DFT results

DFT-r2SCAN gives U₃Fe₂Si₇ (Cmmm, No. 65) a volume of 16.5 Å³/atom. Experiment gives it a volume of 16.44 Å³/atom (diffraction).